Simulation summary

Sr₄PBr₅ (C2/m, no. 12) by r2SCAN+rVV10 => conduction-band effective mass 0.53 mₑ
Li₂TlPBr₆ (R-3, no. 148) by GAM => V/N 32.3 Å³ per atom
Al_Si at the abrupt SiO₂/Si(001) interface, 0.42 × 10¹⁴ atoms per square centimeter by r²SCAN (remark: includes band bending; an idealized interface; this method failed its lab check) => ΔV_dopant (electron energy, SiO₂ − Si) 0.23 eV
potassium tantalate (KTaO₃) (Pm-3m, no. 221), +1% strain applied along the [110] axis by PBEsol => computed smallest valence-to-conduction band gap at the same k-point 2.647 eV; vs experiment: unstrained KTaO3 (Pm-3m): smallest direct gap = 4.15 eV (295 K, spectroscopic ellipsometry)
K2NiF4-type Sr₂VO₄ by r²SCAN => reflectance contrast between polarisations at 633 nm 6 points, imaginary part of the interband dielectric function averaged over 800–2500 nm 0.1, spectrally averaged (700–1350 nm) volume-normalised absorption of a small nanosphere in water 9.5 μm² per μm³, spectrally averaged (400–700 nm) volume-normalised absorption of a small nanosphere in water 3.7 μm² per μm³
SrNiCuGe (strontium nickel copper germanide) (R3m, no. 160) by r²SCAN => shortest Ni–Ge distance 2.40 Å, shortest Cu–Ge distance 2.46 Å, shortest Sr–Ni distance 2.97 Å
YFeIn intermetallic (C2/m, no. 12) by r²SCAN => V/N 21.8 Å³ per atom
Li₂MnPuSe₄ (lithium manganese plutonium selenide) (P2/m, no. 10) by r²SCAN => saturation magnetisation μ_0M_s 0.60 T, spin polarization at the Fermi level 100 %
CaV2O6 (C2/m) by r²SCAN => length of lattice vector a 10.13 Å, cell length b 3.637 Å, unit-cell edge length c 7.130 Å; vs experiment: a = 10.063, b = 3.674, c = 7.04 Å (powder, synchrotron X-ray diffraction, on the paper's own axes)
La(CO3)F (P-62m) by r²SCAN => conduction-band effective mass parallel to the ab plane 22 mₑ, electron effective mass me* along the c direction 32 mₑ
Ni2FeSbO6 (R3), at 300 K by r2SCAN+U => percentage ratio of third-order to harmonic forces under classical thermal sampling 15, percentage contribution of four-phonon processes to the scattering of heat-carrying phonons 3, percentage of lattice thermal conductivity from wave-like tunnelling 2
ordered ZnSe₀.₇₅S₀.₂₅ (P-43m, no. 215), lithium incorporated on the zinc sublattice (Li_{Zn}) by HSE06 (remark: further charges may be stable) => (−/0) thermodynamic transition level above the valence band edge 0.12 eV, (−/0) thermodynamic transition level below the conduction band edge 2.46 eV